MgCuSrF6 (space group P-31c, trigonal); r2SCAN; calculated band-gap energy: 1.12 eV
AlCdAsSe (space group Pmn21, orthorhombic); HSE06; calculated band-gap energy: 1.97 eV
Fe3Pt2Co3 (space group P-4m2); WC; calculated band-gap energy: 0.00 eV
Be6Si5O12 (space group I-43m, cubic); HSE06; calculated band-gap energy: 6.14 eV
K2Zn2ZrS5 (space group Cmcm); HSE06; calculated band-gap energy: 1.56 eV
LaMgNO (space group Pmc21, orthorhombic); DD-r2SCANH; calculated band-gap energy: 2.57 eV
Au2KPSe4 (space group I222, orthorhombic), at 6 gigapascals; HSE06; calculated band-gap energy: 0.66 eV
Hf5C4O (space group R-3m); HSE06; calculated band-gap energy: 0.00 eV
Ni4Zr2ScGe2Si2 (space group Immm, orthorhombic); r2SCAN; calculated band-gap energy: 0.00 eV
Mn3TeO8 (space group P1, triclinic); HSE06; calculated band-gap energy: 2.23 eV
quartz-type germanium dioxide; HSE06; calculated band-gap energy: 5.46 eV; vs observed: band gap 6.6 eV (hexagonal, quartz type)
Zn7P10 (space group Fdd2, orthorhombic); HSE06; calculated band-gap energy: 2.11 eV
In2Sb2C4N2H16Se7 (space group C2/c, monoclinic); HSE06; calculated band-gap energy: 3.00 eV
UAg2TlCl8 (space group P-1, triclinic); HSE06; calculated band-gap energy: 1.59 eV
MgPo (space group F-43m); HSE06+D3; calculated band-gap energy: 2.03 eV
RaCo3V2O10H2 (space group R-3m, rhombohedral); HSE06; calculated band-gap energy: 3.69 eV
Bi2AuAg7In4Sb2 (space group Cm, monoclinic); PBEsol; calculated band-gap energy: 0.00 eV
CdMg4Te5 (space group I-4, tetragonal); HSEsol; calculated band-gap energy: 2.90 eV
IrSc3O6 (space group R-3, rhombohedral); r2SCAN0; calculated band-gap energy: 4.95 eV
La3AuN (space group P4/mbm); r2SCAN+rVV10; calculated band-gap energy: 0.00 eV
NiSbBO5 (space group C2/c, monoclinic); HSE06; calculated band-gap energy: 4.64 eV
MoFrF4 (space group P4/mbm, tetragonal); HSE06; calculated band-gap energy: 3.63 eV
WP2 (space group Cmc21), +2.25% shear strain between [010] and [100]; AM05; calculated band-gap energy: 0.00 eV; vs observed: unstrained WP2 (Cmc21): band gap 0 eV (a metal, no gap)
NbTaSi2C4 (space group P3m1, trigonal), biaxially strained by -4.5% in the (10-10) plane; TM; calculated band-gap energy: 0.00 eV
Sn2CdO2Cl2 (space group C2/m); HSE06; calculated band-gap energy: 2.91 eV
zinc blende ZnS; GW (G0W0@r2SCAN); calculated band-gap energy: 3.74 eV; vs observed: band gap 3.6 eV (β, 0 K)
NiSe (nickel selenide) (space group P42/mnm, tetragonal); HSE06; calculated band-gap energy: 0.00 eV
CdScCsBr6 (space group P312, trigonal); HSE06; calculated band-gap energy: 4.23 eV
ScCu3S3 (space group R-3, rhombohedral); r2SCAN; calculated band-gap energy: 1.20 eV; vs observed: ScCu3S3 (trigonal, P-3): band gap 1.86 eV (thermal gap from conductivity)
AgBa2O2F (space group R-3m, rhombohedral); PBEsol; calculated band-gap energy: 2.70 eV
Ta2VSiC4 (space group P3m1); HSE06; calculated band-gap energy: 0.00 eV
Ni2VS6 (space group C2/m, monoclinic); HSE12s; calculated band-gap energy: 0.00 eV